Formula, Space group, Method, one-shot GW band gap [eV], lab value
HgGa2Se2, R-3m, G₀W₀@r²SCAN, 2.10, -
SnSe2, I-42d, G₀W₀@r²SCAN, 2.25, SnSe2 (P-3m1): band gap 1.0 eV
CsLiO, Pnma, G₀W₀@r²SCAN, 4.42, -
orthorhombic BaSiO3, -, G₀W₀@r²SCAN, 7.58, -
Sr2Ta2O7, Cmcm, G₀W₀@r²SCAN, 5.05, band gap 4.6 eV
CaGe2O5, Cmce, G₀W₀@r²SCAN, 5.18, -
BiCdO3, R3, G₀W₀@r²SCAN, 1.91, -